At the LDA level, chalcopyrite copper aluminium disulphide shows an average volume per atom of 17.6 Å³ per atom. Experiment gives CuAlS2 (I-42d) a volume of 18.57 Å³/atom (diffraction).